DFT results

- tetragonal Ta4MnPt5 [#123]: r²SCAN mean atomic volume 15.8 Å³ per atom
- tetragonal SrCuNb2O6F [#119], mobile holes (h⁺): HSE06 + spin-orbit coupling (remark: The holes are so heavy that they may hop rather than move in bands, which the calculation assumes) thermopower S with 1e+19 carriers/cm³ at 900 K 599 μV/K, thermopower S with 1e+20 carriers/cm³ at 900 K 416 μV/K, thermopower S with 1e+21 carriers/cm³ at 900 K 218 μV/K
- orthorhombic Y2CoNi [#38]: r²SCAN calculated E_g 0.00 eV
- LaCrSe3 [Pnma]: r²SCAN K/G 1.82, longitudinal wave velocity 4.57 km s⁻¹, shear sound velocity 2.58 km s⁻¹, Debye sound velocity v_D 2.87 km s⁻¹, characteristic Debye temperature Θ 301 K, minimum lattice thermal conductivity 0.67 W/m-K
- monoclinic Zr2ZnGa2 [#12]: r²SCAN reflectivity at 450 nm 44 %, reflectivity at 550 nm 46 %, reflectivity at 633 nm 50 %, reflectivity at 650 nm 50 %
- orthorhombic Sc2Pt2Si3 [#63]: r²SCAN average Sc Bader charge 1.59 e, average Pt Bader charge -1.47 e, average Si Bader charge -0.08 e
- MgPt [P4/mmm]: r²SCAN unscreened Drude plasma frequency ħω_p 7.30 eV, minimum unscreened plasma energy over polarizations 6.83 eV, lowest plasmon frequency 15.78 eV, plasmonic quality factor −ε_1/ε_2 at 633 nm 0.53, solar absorptance of an opaque sample 31 %, VLT (10 nm film) 26 %
- LuRhIn5 [P4/mmm]: r²SCAN reflectivity at 450 nm 60 %, reflectivity at 550 nm 58 %, reflectivity at 633 nm 59 %, reflectivity at 650 nm 59 %
- orthorhombic LaTaO4 (lanthanum tantalate) [#36]: r²SCAN static dielectric constant 47.1 [lab value: LaTaO4 (monoclinic P21/c): static permittivity 21.2 (ceramic, 300 K, infrared reflectivity fit)]
- monoclinic Mn2VS6 [#12]: r2SCAN+rVV10 r.m.s. amplitude of vibration of manganese parallel to the a axis at 298 K 0.097 Å, √⟨u_b²⟩ of Mn at 298 K 0.074 Å, r.m.s. amplitude of thermal vibration of Mn along the c-axis at T = 298 K 0.092 Å, r.m.s. amplitude of vibration of vanadium parallel to the a axis at 298 K 0.112 Å, √⟨u_b²⟩ of V at 298 K 0.099 Å, r.m.s. amplitude of thermal vibration of V along the c-axis at T = 298 K 0.131 Å
- trigonal Sr2MnZnO2S2 [#156]: r²SCAN hole effective mass (harmonic mean over directions) 0.770 m₀, max. atomic spin moment m_s 4.364 μB, median optical transition energy 7.167 eV
- orthorhombic Mo2Ir3B5 [#44]: r²SCAN stiffness matrix element C11 582 GPa, stiffness matrix element C12 157 GPa, stiffness matrix element C13 152 GPa, stiffness matrix element C22 664 GPa, stiffness matrix element C23 218 GPa, stiffness matrix element C33 518 GPa